Formula, Symmetry, Functional, Atomic volume [A^3/atom], experiment
cubic double perovskite WZnBa2O6, -, r2SCAN meta-GGA, 13, volume = 13.37 Å³/atom (diffraction)
SnY4Sb2, I-42d, r2SCAN+rVV10, 28, -
BaCo2RuO5, R-3m, r2SCAN+U, 13, -
BaLa2TeO8, P-1, r2SCAN meta-GGA, 18, -